Calculated properties

crystal, symmetry, system, method, remark, result, observed
At1 Br3 Rb4, Cmmm, -, r2SCAN+rVV10, -, electron effective mass m* 0.36 m_0, -
Ba1 Ga1 H1 Sn1, P3m1, potassium incorporated on the barium sublattice (KBa), DD-RSH-CAM, -, (0/-) thermodynamic transition level above the valence band edge 0.00 eV; (0/-) thermodynamic transition level below the conduction band edge 0.82 eV, -
Cr1 Se3 Si1, R-3, -, r2SCAN+rVV10, -, ⟨μ_spin(Cr)⟩ including induced moments 3 Bohr magnetons, -
Cl6 In2 Th1, P2_1/c, -, r2SCAN+rVV10, -, Vzz(In) 0.48 ×10²¹ V/m²; In-site field-gradient asymmetry parameter 0.35; absolute value of eQV_zz/h at the indium nucleus 8.99 MHz; highest ν_NQR(In) 1.48 MHz; Vzz(Th) 5.34 ×10²¹ V/m²; Th-site field-gradient asymmetry parameter 0.54, -
F11 O1 V3, Pc, -, r2SCAN+U+rVV10, -, "K/μ 1.27; longitudinal sound velocity vL 4.02 km s⁻¹; transverse wave speed cT 2.49 km s⁻¹; average sound speed v_avg 2.75 km s⁻¹; T_Debye 356 K; κph,min 0.95 W/m·K", -
H10 Mg1 Rb2 Si2 Zn2(111), C2/c, -, r²SCAN, -, surface ionization energy 3.9 eV, -
Au1 Br6 Se2, P-1, pressurized to 1 GPa, r2SCAN+D3(BJ), -, unit-cell parameter a 4.132 angstrom; lattice constant b 7.610 angstrom; c-axis length 8.713 angstrom; calculated density 5.297 g/cm3; avg. NN distance rNN 2.406 angstrom, -
strontium scandate (SrSc2O4), Cmcm, -, PBEsol, -, "wavenumber of the lowest-lying optical phonon at the Brillouin zone centre (negative if imaginary) 94.71 1/cm; κl,avg (300 K) 8.020 W/m·K; Tr(κL)/3 at room temperature with zero isotopic mass variance 8.039 W/m·K", -
Mo5 V3, Im-3m, -, r2SCAN+rVV10, -, density of states within about 0.2 eV of the Fermi energy 0.518 states/eV per atom, -
In3 La3 Ru2, C2/m, -, r²SCAN, -, free-carrier plasma energy without interband screening 2.90 eV; smallest eigenvalue of the unscreened plasma frequency tensor 2.32 eV; ħω of the lowest plasmon 13.11 eV; solar energy absorption of an opaque layer 44 %; VLT (10 nm film) 24 %; hyperbolic bandwidth 0.00 eV, -
Ge1 Pt2 Si2(100), P2_1/m, 11.9 Å thick film, PBEsol, -, computed bandgap 0.0 eV, -
Er1 Ni1 Sc1(100), Pm, NM calculation, r2SCAN+rVV10, -, γ_surf 1.5 J m⁻², -
Rb2Ag2HfS4, C222, -, PBEsol, -, shear sound speed (polycrystalline) 1.641 km s⁻¹; elastic Debye temperature θD 183.1 K, -
YCu3B2, P6/mmm, -, vdW-DF2, -, mean atomic volume 13 Å^3/atom, -
Ba2 Ga1 S5 Sb1, Cmc2_1, -, r2SCAN+rVV10 shifted to the HSE06 gap, -, "computed optical absorption onset relative to Eg 0.47 eV; direct absorption edge (α = 10 μm⁻¹) 3.37 eV; linear absorption coefficient (direct transitions, 589 nm) 0.00 per μm; ideal solar cell efficiency for a 0.5 μm thick absorber with direct absorption only 10.2 %", -
melt-quenched amorphous Si0.65Sc0.28Y0.07Ox, -, -, a learned potential, -, mass density (ρ) 2.790 g/cm3; number of atoms per unit volume 71.653 atoms/nm³; cation coordination number (average) 4.611, -
Au2 Dy2 In1, P4/mbm, -, r²SCAN, -, mean net atomic charge of Dy from Bader analysis 1.65 e; mean net atomic charge of Au from Bader analysis -1.49 e; mean net atomic charge of In from Bader analysis -0.32 e, -
Ga1 H1 Si1 Sr1, P3m1, -, r2SCAN+rVV10, -, net magnetic moment μ 0.0 μB per atom, -
Pd1 Sb2 Sc6, P-62m, -, r²SCAN, -, reflectance at 450 nm 36 %; reflectance at 550 nm 39 %; reflectance at 633 nm 42 %; reflectance at 650 nm 43 %, -
ZrNbRuC, P-6m2, "(11-20) surface, 4.7 Å film", r2SCAN+SOC, -, density of states within about 0.2 eV of the Fermi energy 0.723 states/eV per atom, -
Al2 Mo1 O6, P4_2/mnm, antisite molybdenum on the aluminum sublattice (MoAl), r2SCAN with HSE06 band edges, "further charges may be stable; Its formation energy is below zero at every Fermi level, so either the crystal takes up this defect in bulk, or a competing phase that would limit it isn't listed", unpaired electron count at charge +3 0.00; unpaired electron count at charge +2 1; unpaired electron count at charge +1 0.00, -
interface of CdSTe (Te fraction 0.875) with CdTe on CdTe(001), -, -, HSE06 + spin-orbit coupling, -, Ec(CdTe) - Ec(CdS0.125Te0.875) 0.185 eV; Ev(CdS0.125Te0.875) - Ev(CdTe) -0.017 eV; computed Eg(CdS0.125Te0.875) 1.099 eV; computed Eg(CdTe) 1.266 eV, -
Ag5 Ba6 Sn1, Immm, -, r²SCAN, -, free-carrier plasma energy without interband screening 2.75 eV; smallest eigenvalue of the unscreened plasma frequency tensor 2.41 eV; ħω of the lowest plasmon 6.49 eV; solar energy absorption of an opaque layer 49 %; VLT (10 nm film) 44 %; hyperbolic bandwidth 0.00 eV, -
Sr2Ag3RuO6, C2/m, -, r2SCAN shifted to the HSE06 gap, -, "computed optical absorption onset relative to Eg 0.41 eV; direct absorption edge (α = 10 μm⁻¹) 2.69 eV; linear absorption coefficient (direct transitions, 589 nm) 0.69 per μm; ideal solar cell efficiency for a 0.5 μm thick absorber with direct absorption only 16.2 %", -
Hf2Au3Li, P4mm, on the lattice of Hf2Au3Cu, r²SCAN, -, c-axis resistivity scaling figure of merit (ρ0λ) 43.72 10⁻¹⁶ Ω m², -
chalcopyrite copper aluminum sulfide, -, -, RS-DDH, -, computed bandgap 3.3 eV, band gap 3.46 eV (chalcopyrite)
As1 Au1 Ge1, C2, "gold monovacancy (VAu), at the chemical potential limit most favorable to the defect", r2SCAN with HSE06 band edges, -, defect formation energy at the valence band maximum (q = 0) 2.14 eV; defect formation energy at the valence band maximum (q = -1) 2.15 eV; defect formation energy at the valence band maximum (q = -2) 2.84 eV; defect formation energy at the valence band maximum (q = -3) 3.67 eV, -
Ga2 Ir1 Sn1, Cmcm, -, r²SCAN, -, ρ × λ (worst axis) 23.0 ×10⁻¹⁶ Ω m², -
Mg1 O5 Zr2, C2/m, -, r²SCAN, -, computed bandgap 3.9 eV, -
Cr1 Ga1 Ru1 V1, F-43m, -, r²SCAN, -, bulk elastic modulus 189 GPa, -
Cu3 Zn4, I4/mmm, "uniaxial strain ∥ [110]: +3%, transverse dimensions constant", PBEsol, -, density of states within about 0.2 eV of the Fermi energy 0.230 states/eV per atom; strain energy 7.623 meV/atom; uniaxial normal stress (compression negative) 6.221 GPa, -
calcium metagermanate (CaGeO3), R-3, -, r²SCAN, -, modulus of rigidity 71.0 GPa; Young modulus 185 GPa; Poisson's ratio ν 0.31; calculated density 4.61 g/cm3; bulk modulus −V(∂P/∂V) 156 GPa; universal elastic anisotropy index 1.1, "CaGeO3 (orthorhombic perovskite, Pnma): bulk modulus 194 GPa (single crystal, high-pressure single-crystal X-ray diffraction); CaGeO3 (perovskite, Pnma): shear modulus 109 GPa (isotropic aggregate value), density 5.17 g/cm³"